[r²SCAN+rVV10] FeAuTe4 in C2/m: mean atoms-in-molecules (AIM) basin volume for Fe = 12.9 Å3, mean atoms-in-molecules (AIM) basin volume for Au = 22.6 Å3, mean atoms-in-molecules (AIM) basin volume for Te = 29.4 Å3
[r²SCAN] LaNiSn(101) slab in Pnma (remark: on (101), N next to La, H to La and Ni): NH3 dissociation barrier relative to the adsorbed molecule at the r2SCAN level = 0.51 eV, energy of the NH3 dissociation transition state with the r2SCAN functional = -0.27 eV, r2SCAN energy of NH3 fragments coadsorbed on neighboring sites = -1.56 eV
[G0W0@r²SCAN] Pd5SbTe4 in R-3m, start: r²SCAN: G0W0 electron lifetime at 2 eV = 4.9 fs, inelastic mean free path of electrons at 2 eV from one-shot GW = 2.4 nm, G0W0 quasiparticle lifetime of holes 2 eV below the Fermi level = 6.7 fs, inelastic scattering length of holes at 2 eV in the G0W0 approximation = 1.9 nm, inelastic mean free path of electrons at 5 eV from one-shot GW = 1.8 nm
[r²SCAN] Sr2CuNpS5 in Cmc2_1: Cu 3d electron count per atom (filled states) = 9.6, occupied Cu 3d band center relative to the valence band maximum = -2.17 eV, Np 6d electron count per atom (filled states) = 2.5, Np 5f electron count per atom (filled states) = 4.0, occupied Np 5f band center relative to the valence band maximum = -1.19 eV, S 3p electron count per atom (filled states) = 4.9
[r²SCAN+rVV10] Cu3Au(111) on Zr-ended CaZrO3(010) (orthorhombic perovskite structure) (remark: this method failed a lab check: a work of adhesion's change between two substrates): interface separation energy = 1.13 J/m2, work of adhesion Wad (at most 2γ_metal) = 1.13 J/m2, wetting angle = 108 °
[r²SCAN] MgGa4O7 in C2/c, at 3 GPa: V/N = 12.0 Å³ per atom
[r²SCAN] HoCd3Pb in Cmmm: enthalpy of formation = -0.30 eV per atom
[HSE06 with spin–orbit coupling] SrAg2Te2 in P-3m1, conduction electrons: maximum power factor per unit relaxation time (PF/τ) for Seebeck magnitudes ≥ 100 μV/K at 900 K = 7.4 ×10¹⁰ W/(m K² s)
[r²SCAN] SrNiSi3 in I4mm: phonon energy at 50% accumulation of the 77 K electrical resistivity = 18 meV
[r²SCAN+rVV10] CsEuBi in P4/nmm: magnitude of the Eu spin magnetic moment with spin-orbit coupling = 6.91 μ_B, net spin moment with SOC = 6.99 μB per formula unit
[r²SCAN+rVV10] CuIn4AlSe8 in P-42m: C11 = 53.5 GPa, C12 = 30.0 GPa, C13 = 30.7 GPa, C33 = 52.4 GPa, C44 = 26.9 GPa, C66 = 28.6 GPa
[HSE] MnCo2Ge in Fm-3m: N(E) within ~0.4 eV of EF = 0.479 states/eV per atom, spin polarization near EF = -30.70 %, largest local magnetic moment (spin contribution) = 3.659 μ_B [observed: ordered moment 3.25 μB (for Mn, XMCD)]
[r²SCAN] Mg4AuSn in R-3m: wavelength of the reflectance dip = 520 nm, dip reflectance = 30 %
[r²SCAN] Al6Pb5 in R-3c: lowest optical-branch frequency at the BZ center (negative for an imaginary mode) = 19.88 cm^-1
[HSE] Y2MoO6 in Ccce: magnetic moment = 0.00 μ_B/atom
[GGA-PBEsol] Ni5Pd4 in I4/mmm: spin-resolved plasma frequency (majority channel) = 4.7 eV, majority-spin DOS at EF = 0.14 per eV per atom, electron-phonon coupling strength in the majority-spin channel = 0.061, transport EPC parameter in the majority spin channel = 0.057, ωp for minority-spin electrons = 4.1 eV, Fermi-level DOS of minority-spin electrons = 1.51 per eV per atom